According to r2SCAN meta-GGA, SbO2(OH) [#43] has a bulk modulus B0 of 100 GPa. At the r²SCAN+D4 level, SbTe5 [#20] shows a bulk modulus B0 of 14 GPa. According to PET-OMat-S (machine-learned potential), intermetallic PdPt6Ni5 [#71] has a bulk modulus B0 of 210 GPa. According to r²SCAN+rVV10, Li2MgSe2 [R3m] has a bulk modulus B0 of 36 GPa. According to MACE-MPA-0 (machine-learned potential), CaBiS2Br [#12] has a bulk modulus B0 of 29 GPa. Experiment gives B6O (R-3m) a bulk modulus of 223 GPa (ceramic, 298 K, with <1% boron, extrapolated to zero porosity). According to r2SCAN meta-GGA, β-B6O has a bulk modulus B0 of 236 GPa. At the r²SCAN+rVV10 level, CsLaFeZr6Cl18 [#163] shows a bulk modulus B0 of 21 GPa. According to DFT (PBEsol), Sr4SbBiO [#107] has a bulk modulus B0 of 40 GPa. According to r²SCAN+rVV10, Tl6TeO12 [#148] has a bulk modulus B0 of 144 GPa. According to r2SCAN meta-GGA, zirconium tungsten nitride (Zr3WN6) [#206] has a bulk modulus B0 of 235 GPa. At the r2SCAN meta-GGA level, strontium bismuth aluminum oxide (Sr2BiAlO6) [#14] shows a bulk modulus B0 of 153 GPa. At the r2SCAN meta-GGA level, iron gallium boride (Fe6Ga2B) [#123] shows a bulk modulus B0 of 149 GPa. At the BEEF-vdW level, Te2P2S [R-3m] shows a bulk modulus B0 of 30 GPa. According to r2SCAN meta-GGA, Li8Cr3Si6F6 [#139] has a bulk modulus B0 of 94 GPa. At the PET-OMat-S (machine-learned potential) level, spinel MgV2O4 [Fd-3m] (remark: not the ground state) shows a bulk modulus B0 of 161 GPa. According to r2SCAN meta-GGA, FeAlB [I41/amd] has a bulk modulus B0 of 177 GPa. At the r2SCAN meta-GGA level, Cu7P12S9Br7 [#186] shows a bulk modulus B0 of 25 GPa. According to r2SCAN meta-GGA, magnesium cadmium arsenide (Mg2CdAs2) [#142] has a bulk modulus B0 of 53 GPa. At the r2SCAN meta-GGA level, intermetallic FeCo3Al2 [#123] shows a bulk modulus B0 of 189 GPa. As measured, Ca2N (R-3m) has a bulk modulus of 45 GPa (synchrotron powder XRD in a diamond-anvil cell at room temperature). At the optB86b-vdW level, Ca2N [R-3m] shows a bulk modulus B0 of 37 GPa. According to r2SCAN meta-GGA, cerium nickel boride (CeNiB4) [#139] has a bulk modulus B0 of 198 GPa. At the r2SCAN meta-GGA level, intermetallic Ti2Nb2Co [#139] shows a bulk modulus B0 of 149 GPa. At the PET-OMat-S (machine-learned potential) level, Fe2Pt2MnNi2 [C2/m] shows a bulk modulus B0 of 402 GPa. According to r²SCAN+U, VB2O4 [#15] has a bulk modulus B0 of 203 GPa. At the HSE06 hybrid DFT level, intermetallic TaNb2Mo2Rh [#107] shows a bulk modulus B0 of 239 GPa. At the r2SCAN meta-GGA level, yttrium aluminum sulfide (Y6AlS5) [#12] shows a bulk modulus B0 of 84 GPa. Experiment gives AlP (F-43m) a bulk modulus of 95 GPa. At the r2SCAN meta-GGA level, B8 AlP shows a bulk modulus B0 of 114 GPa. According to r2SCAN meta-GGA, La5Sb4S [#87] has a bulk modulus B0 of 59 GPa. At the r2SCAN meta-GGA level, intermetallic LaGa2 [#141] shows a bulk modulus B0 of 74 GPa. At the r2SCAN meta-GGA level, ZrMn2Ga4 [I4/mmm] shows a bulk modulus B0 of 98 GPa. At the DFT (PBEsol) level, NbWAl [Fmm2] shows a bulk modulus B0 of 192 GPa. According to r2SCAN meta-GGA, intermetallic Sc2Mg8Ag [#123] has a bulk modulus B0 of 46 GPa.